compound, symmetry, system, observed, method, remark, maximum zone-center phonon frequency (no LO-TO splitting) [cm-1]
Hg5SSe4, No. 82, -, -, PBEsol, without LO-TO splitting, 245
HfTiAu2, No. 99, -, -, HSE06, without LO-TO splitting, 260
MgCu2I4, No. 121, -, -, PBEsol, without LO-TO splitting, 251
BaMgSe2, No. 63, -, -, r²SCAN+rVV10, has imaginary modes; without LO-TO splitting, 323
LuCoAl2, Cmcm, -, -, PET-OMat-S (machine-learned potential), without LO-TO splitting, 336
ZnC6H2O4N2·2H2O, No. 2, -, -, r²SCAN+rVV10, without LO-TO splitting, 3389
Sr-122, No. 139, -, "highest zone-centre phonon 264 cm⁻¹ (tetragonal ThCr2Si2 type, 300 K, polarized Raman scattering)", "PET-OMat, harmonic, on a structure that the potential relaxed and DFT didn't", without LO-TO splitting, 298
CaH4As2O8, P-1, -, -, r2SCAN, has imaginary modes; without LO-TO splitting, 3538
RbFeS2, No. 15, -, -, r²SCAN+rVV10, without LO-TO splitting, 392
La3AuS6, P-1, -3.6% biaxial strain in the (001) plane, -, PBE0, without LO-TO splitting, 374
LiHg2AlSe4, No. 82, -, -, PBEsol, without LO-TO splitting, 369
indium monoselenide, No. 12, +0.75% biaxial strain in the (100) plane, "unstrained InSe (gamma (layered), R3m): highest zone-centre phonon 227 cm⁻¹ (Raman)", HSE06+D3, without LO-TO splitting, 227
Cs2Sr2AsSb, No. 99, -, -, r2SCAN, without LO-TO splitting, 145
Sb3AsS6, No. 11, -, -, r²SCAN+rVV10, without LO-TO splitting, 359
ZnHg4Se2Te3, No. 119, on the lattice of CdHg4Se2Te3, -, PET-MAD-S 1.6 (machine-learned potential), without LO-TO splitting, 172
SnFe3Ge2, No. 191, -1.5% uniaxial strain along [11-20], -, HSE06, without LO-TO splitting, 310
Y2Te4O11, C2/c, -, -, r²SCANh, without LO-TO splitting, 808
CoNiZnGe, No. 216, -, -, PBEsol, without LO-TO splitting, 234
La2ZnO2, No. 139, -, -, HSE06, without LO-TO splitting, 407
Bi2W2O9, No. 60, -, -, r²SCANh, without LO-TO splitting, 1047
Fe5BGe2, No. 140, -, -, PET-OMat-S (machine-learned potential), without LO-TO splitting, 468
B4N3P, No. 6, -, -, PBEsol, without LO-TO splitting, 1079
WSn2O6, P42/mnm, -, -, PET-OMat-S (machine-learned potential), without LO-TO splitting, 728
Al5PSb4, No. 160, at 1.5 GPa, -, PBEsol, without LO-TO splitting, 425